Computed values

O'3-NaNiO2 (C2/m) was studied in revPBE, where its Ni spin moment equals 0.71 μ_B. Measurements on it find an ordered moment of 1 μB (monoclinic Jahn-Teller distorted layered structure, powder, for Ni, neutron diffraction).
1T-NiTe2 (P-3m1) was studied in OFR2, where its Ni spin moment equals 0.00 μ_B.